Computed values

## Ca3Ag2Ga (P4/mmm, #123), biaxial ε_∥ = +2%, (100) plane
HISS results
volume: 26.8 Å³ per atom

## alpha-V2O5 (Pmmn, #59), biaxial ε_∥ = -0.5%, (001) plane
r2SCAN results
volume: 12.8 Å³ per atom
observed: unstrained V2O5 (Pmmn): volume = 12.65 Å³/atom (diffraction)

## SiTe2 (Pa-3, #205)
PBEsol results
volume: 25.2 Å³ per atom

## Y5TiZn6 (Immm)
PET-MAD-S 1.6 (machine-learned potential) results
volume: 21.3 Å³ per atom